DFT results

r2SCAN+rVV10 run on GaSiTe (space group R-3m, #166) finished: vibrational contribution to the entropy at 50 K = 14.4 J/(mol K), vibrational contribution to the entropy at 100 K = 36.9 J/(mol K), vibrational contribution to the entropy at 200 K = 73.5 J/(mol K), vibrational contribution to the entropy at 298 K = 99.3 J/(mol K), vibrational contribution to the entropy at 600 K = 148.8 J/(mol K), vibrational contribution to the entropy at 1000 K = 186.6 J/(mol K)
PBEsol+DMFT run on Sc2AlCo3 (space group R-3m) finished: electronic heat capacity coefficient = 17.874 mJ/(mol K²)
DFT-r2SCAN run on OsO2 (space group P42/mnm) finished: E_above_hull = 0.0 meV per atom, E_coh per atom = 5.65 eV atom⁻¹, total DOS at the Fermi energy = 0.35 per eV per atom, unrenormalised electronic heat capacity coefficient = 2.49 mJ/(mol K²), crystallographic density D_x = 11.59 g/cm^3, formation energy with SOC = -1.076 eV atom⁻¹ [experimental value: cohesive energy = 5.47 eV per atom (heats of formation), Sommerfeld coefficient = 6.09 mJ/(mol K²) (roughly, from the heat capacity), density = 11.37 g/cm³ (294.55 K, brown form), formation enthalpy = -1.02 eV/atom (298 K)]
PET-OMat, harmonic, on a structure that the potential relaxed and DFT didn't run on Ag3NiNbO5 (space group P-1, #2) finished: edge ratio ν_high/ν_low of the lowest-lying vibrational band gap predicted by an ML potential (1 for a gapless spectrum) = 1.04, zero-point energy from a machine-learned potential = 51.0 meV per atom, MLIP vibrational entropy S_vib at 298 K = 277 J/(mol K)
PBEsol+DMFT run on Ir2CuAl (space group P4/mmm, #123) finished: electronic heat capacity coefficient = 9.584 mJ/(mol K²)
PET-OMAD-S (machine-learned potential) run on HfSnO4 (space group P2/c, #13) finished: minimum optical phonon frequency ω_min at the Γ point (imaginary modes negative) = 100.5 cm-1, average linear CTE at 300 K = 2.276 ×10⁻⁶ K⁻¹, Grüneisen γ(300 K) = 0.488, constant-pressure heat capacity (Cp) at 300 K = 115.32 J/(mol K), standard entropy at 298.15 K = 121.20 J/(mol K)
DFT-r2SCAN run on Y3In5 (space group Cmcm, #63) finished: E_above_hull = 0.0 meV per atom, E_coh per atom = 3.66 eV atom⁻¹, total DOS at the Fermi energy = 0.48 per eV per atom, unrenormalised electronic heat capacity coefficient = 9.12 mJ/(mol K²), crystallographic density D_x = 6.77 g/cm^3
DFT-r2SCAN run on NiSn in which cobalt replaces 4 of 10 nickel atoms finished: relative volume of formation = -10.19 %, formation enthalpy = -0.1495 eV/atom, energy relative to competing phases = 0.0245 eV/atom
PBEsol+DMFT run on Zr3RhGa3Ge2 (space group P-62m) finished: electronic heat capacity coefficient = 19.431 mJ/(mol K²)
DFT-r2SCAN run on W5Si3 (space group I4/mcm, #140) finished: E_above_hull = 20 meV per atom, E_coh per atom = 6.89 eV atom⁻¹, total DOS at the Fermi energy = 0.46 per eV per atom, unrenormalised electronic heat capacity coefficient = 8.64 mJ/(mol K²), crystallographic density D_x = 14.58 g/cm^3, formation energy with SOC = -0.134 eV atom⁻¹ [experimental value: density = 14.4 g/cm³ (298 K), formation enthalpy = -194.6 kJ/mol (298 K)]
DFT-r2SCAN run on Mg2ZrPd (space group Cmcm, #63) finished: E_above_hull = 79 meV per atom, E_coh per atom = 3.63 eV atom⁻¹, total DOS at the Fermi energy = 0.61 per eV per atom, unrenormalised electronic heat capacity coefficient = 5.80 mJ/(mol K²), crystallographic density D_x = 5.16 g/cm^3
DFT-r2SCAN run on Mg2HfPd3 (space group Cmmm) finished: E_above_hull = 0.0 meV per atom, E_coh per atom = 4.40 eV atom⁻¹, total DOS at the Fermi energy = 0.44 per eV per atom, unrenormalised electronic heat capacity coefficient = 6.30 mJ/(mol K²), crystallographic density D_x = 9.01 g/cm^3, formation energy with SOC = -0.719 eV atom⁻¹
DFT-r2SCAN run on Co2ZnC (space group R3m) finished: E_above_hull = 195 meV per atom, E_coh per atom = 4.47 eV atom⁻¹, total DOS at the Fermi energy = 0.49 per eV per atom, unrenormalised electronic heat capacity coefficient = 4.60 mJ/(mol K²), crystallographic density D_x = 7.99 g/cm^3
DFT-r2SCAN run on Co2AlGe (space group P4/mmm, #123) finished: E_above_hull = 58 meV per atom, E_coh per atom = 4.49 eV atom⁻¹, total DOS at the Fermi energy = 0.26 per eV per atom, unrenormalised electronic heat capacity coefficient = 2.44 mJ/(mol K²), crystallographic density D_x = 7.83 g/cm^3
r2SCAN+rVV10 run on glassy Al0.63P0.3Si0.07Ox (remark: a learned potential made the glass) finished: vibrational contribution to the entropy at 300 K = 1.62 k_B per atom, zero-point vibrational energy = 99.2 meV per atom
r2SCAN+U run on CoP2O6 (space group C2/c, #15) finished: vibrational contribution to the entropy at 50 K = 7.2 J/(mol K), vibrational contribution to the entropy at 100 K = 30.6 J/(mol K), vibrational contribution to the entropy at 200 K = 85.5 J/(mol K), vibrational contribution to the entropy at 298 K = 135.0 J/(mol K), vibrational contribution to the entropy at 600 K = 252.0 J/(mol K), vibrational contribution to the entropy at 1000 K = 355.5 J/(mol K)